Calculated properties

SrBr2 (space group P42/mnm), on the lattice of CaBr2; HSE06+BSE; binding energy E<sub>bind</sub> of the lowest momentum-direct exciton: 1.000 eV; refractive index at 589 nm including excitonic effects: 1.929
cubic CaLa<sub>2</sub>O<sub>4</sub> (space group Fd-3m); HSE06+BSE (remark: doubtful); binding energy E<sub>bind</sub> of the lowest momentum-direct exciton: 0.586 eV; refractive index at 589 nm including excitonic effects: 2.004
wulfenite (PbMoO<sub>4</sub>); HSE06+BSE; binding energy E<sub>bind</sub> of the lowest momentum-direct exciton: 0.515 eV; energy of the first bright exciton: 3.357 eV; refractive index at 589 nm including excitonic effects: 2.547; vs experiment: refractive index 2.26 (scheelite, single crystal, 298 K)
triclinic C<sub>6</sub>H<sub>4</sub>F<sub>8</sub>N<sub>2</sub>O<sub>6</sub> (space group P-1), biaxially strained by +1.6% in the (100) plane, cell otherwise fixed; G0W0+BSE; binding energy E<sub>bind</sub> of the lowest momentum-direct exciton: 5.400 eV; energy of the first bright exciton: 7.132 eV; refractive index at 589 nm including excitonic effects: 1.450
tetragonal KAuC<sub>2</sub> (space group P4<sub>2</sub>/mmc); HSE06+BSE; binding energy E<sub>bind</sub> of the lowest momentum-direct exciton: 0.757 eV
tetragonal BaF<sub>2</sub> (space group P4/nmm), under uniaxial strain of -0.5% in the [110] direction; HSE06+BSE; binding energy E<sub>bind</sub> of the lowest momentum-direct exciton: 1.210 eV; energy of the first bright exciton: 7.266 eV; refractive index at 589 nm including excitonic effects: 1.658; vs experiment: unstrained BaF2 (phase not stated): refractive index 1.4741 (cubic)
monoclinic CsBeCl<sub>3</sub> (space group C2/m); HSE06+BSE; binding energy E<sub>bind</sub> of the lowest momentum-direct exciton: 1.041 eV; energy of the first bright exciton: 6.276 eV; refractive index at 589 nm including excitonic effects: 1.758
orthorhombic Sr<sub>2</sub>ZnO<sub>3</sub> (space group Immm), using the Ca<sub>2</sub>ZnO<sub>3</sub> cell parameters; G0W0+BSE; binding energy E<sub>bind</sub> of the lowest momentum-direct exciton: 0.629 eV; refractive index at 589 nm including excitonic effects: 2.056
rhombohedral GaAlB<sub>2</sub>N<sub>4</sub> (space group R3m), under an applied pressure of 20 GPa; HSE06+BSE; binding energy E<sub>bind</sub> of the lowest momentum-direct exciton: 0.491 eV; energy of the first bright exciton: 4.654 eV; refractive index at 589 nm including excitonic effects: 2.194
KBa2BiO5 (space group Immm), -3% biaxial strain in the (010) plane; HSE06+BSE; binding energy E<sub>bind</sub> of the lowest momentum-direct exciton: 0.896 eV
tetragonal AlB<sub>4</sub>N<sub>5</sub> (space group I-4m2), biaxial ε<sub>∥</sub> = -2.25%, (001) plane; HSE06+BSE; binding energy E<sub>bind</sub> of the lowest momentum-direct exciton: 0.387 eV; refractive index at 589 nm including excitonic effects: 2.142
tetragonal CFN (space group I4mm); HSE06+BSE; binding energy E<sub>bind</sub> of the lowest momentum-direct exciton: 4.177 eV; energy of the first bright exciton: 4.431 eV; refractive index at 589 nm including excitonic effects: 1.510
monoclinic MgSrO<sub>4</sub> (space group C2/m), under an applied pressure of 12 GPa; HSE06+BSE; binding energy E<sub>bind</sub> of the lowest momentum-direct exciton: 2.187 eV
cubic Li<sub>4</sub>HF<sub>3</sub> (space group Pm-3m); HSE06+BSE; binding energy E<sub>bind</sub> of the lowest momentum-direct exciton: 1.663 eV; energy of the first bright exciton: 6.960 eV; refractive index at 589 nm including excitonic effects: 1.602
rhombohedral SrMg<sub>2</sub>TeO<sub>6</sub> (space group R-3), under an applied pressure of 10 GPa; G0W0+BSE; binding energy E<sub>bind</sub> of the lowest momentum-direct exciton: 1.380 eV; energy of the first bright exciton: 6.484 eV; refractive index at 589 nm including excitonic effects: 1.791
KAg2AsCl6 (space group R-3); HSE06+BSE; binding energy E<sub>bind</sub> of the lowest momentum-direct exciton: 1.056 eV; energy of the first bright exciton: 3.265 eV; refractive index at 589 nm including excitonic effects: 2.100
LiAs3O8 (space group C2/m), +3% biaxial strain in the (001) plane, other dimensions held; G0W0+BSE; binding energy E<sub>bind</sub> of the lowest momentum-direct exciton: 0.622 eV; energy of the first bright exciton: 3.497 eV; refractive index at 589 nm including excitonic effects: 1.848
rhombohedral LiBrF<sub>6</sub> (space group R-3m); HSE06+BSE; binding energy E<sub>bind</sub> of the lowest momentum-direct exciton: 2.493 eV; energy of the first bright exciton: 2.482 eV
tetragonal perovskite SrHfO<sub>3</sub>, under uniaxial strain of -0.75% in the [110] direction; HSE06+BSE; binding energy E<sub>bind</sub> of the lowest momentum-direct exciton: 0.541 eV; refractive index at 589 nm including excitonic effects: 2.132
orthorhombic CClF<sub>3</sub> (space group Cmc2<sub>1</sub>), under an applied pressure of 4.5 GPa; HSE06+BSE; binding energy E<sub>bind</sub> of the lowest momentum-direct exciton: 3.603 eV; energy of the first bright exciton: 7.205 eV; refractive index at 589 nm including excitonic effects: 1.602
H4NF (space group P63mc); HSE06+BSE; binding energy E<sub>bind</sub> of the lowest momentum-direct exciton: 2.092 eV; energy of the first bright exciton: 6.119 eV; refractive index at 589 nm including excitonic effects: 1.393; vs experiment: refractive index 1.315 (solid, at 589 nm, hexagonal)
trigonal MoF<sub>6</sub> (space group P-31m), using the ReF<sub>6</sub> cell parameters; HSE06+BSE; binding energy E<sub>bind</sub> of the lowest momentum-direct exciton: 3.825 eV; energy of the first bright exciton: 2.697 eV
hexagonal Gd<sub>2</sub>O<sub>3</sub>, [11-20]–[1-100] shear strain: +1.8%; HSE06+BSE (remark: doubtful); binding energy E<sub>bind</sub> of the lowest momentum-direct exciton: 0.784 eV; refractive index at 589 nm including excitonic effects: 2.100; vs experiment: unstrained Gd2O3 (C, Ia-3): refractive index 1.977 (at 589 nm)
monoclinic KNa<sub>2</sub>TlBr<sub>2</sub>Cl<sub>2</sub> (space group P2/m); HSE06+BSE; binding energy E<sub>bind</sub> of the lowest momentum-direct exciton: 0.963 eV; energy of the first bright exciton: 3.821 eV; refractive index at 589 nm including excitonic effects: 2.033
trigonal Ba<sub>3</sub>SrNb<sub>2</sub>O<sub>9</sub> (space group P-3m1), biaxial ε<sub>∥</sub> = -4.5%, (10-10) plane; HSE06+BSE; binding energy E<sub>bind</sub> of the lowest momentum-direct exciton: 0.575 eV; refractive index at 589 nm including excitonic effects: 2.232
triclinic C<sub>12</sub>H<sub>14</sub>Cl<sub>2</sub>N<sub>2</sub>O<sub>8</sub> (space group P-1), under an applied pressure of 1.5 GPa; G0W0+BSE; binding energy E<sub>bind</sub> of the lowest momentum-direct exciton: 1.104 eV; energy of the first bright exciton: 5.061 eV; refractive index at 589 nm including excitonic effects: 1.687
SiGe3O8 (space group P-4); HSE06+BSE; binding energy E<sub>bind</sub> of the lowest momentum-direct exciton: 1.413 eV; energy of the first bright exciton: 4.828 eV; 589 nm reflectivity: 6.279 %; refractive index at a wavelength of 589 nm: 1.669
Mg2YSbO6 (space group R3), +3.6% shear strain between [0001] and [1-100]; HSE06+BSE; binding energy E<sub>bind</sub> of the lowest momentum-direct exciton: 0.729 eV; energy of the first bright exciton: 4.982 eV; refractive index at 589 nm including excitonic effects: 1.962
SiH4 (space group C2/c), at 4 GPa; HSE06+BSE; binding energy E<sub>bind</sub> of the lowest momentum-direct exciton: 0.762 eV; energy of the first bright exciton: 6.142 eV; strong-absorption edge at α = 10 × 10⁴ cm⁻¹: 6.012 eV; 589 nm reflectivity: 11.01 %; refractive index at a wavelength of 589 nm: 1.993
CsRbCaCl4 (space group I4mm), -2.4% biaxial strain in the (001) plane; HSE06+BSE; binding energy E<sub>bind</sub> of the lowest momentum-direct exciton: 1.060 eV; energy of the first bright exciton: 5.457 eV; refractive index at 589 nm including excitonic effects: 1.763
orthorhombic ordered Sc<sub>0.2</sub>Al<sub>0.8</sub>N (space group Immm); HSE06+BSE; binding energy E<sub>bind</sub> of the lowest momentum-direct exciton: 0.309 eV; energy of the first bright exciton: 3.108 eV; 589 nm reflectivity: 17.06 %; refractive index at a wavelength of 589 nm: 2.407; vs experiment: Sc0.2Al0.8N (wurtzite, P63mc): refractive index 2.124 (film, at 1550 nm, in the basal plane, prism coupling)
monoclinic SrAl<sub>2</sub>O<sub>4</sub> (space group C2); HSE06+BSE; binding energy E<sub>bind</sub> of the lowest momentum-direct exciton: 0.885 eV; refractive index at 589 nm including excitonic effects: 1.701; vs experiment: SrAl2O4 (P21): refractive index 1.663 (at 589 nm, greatest principal value)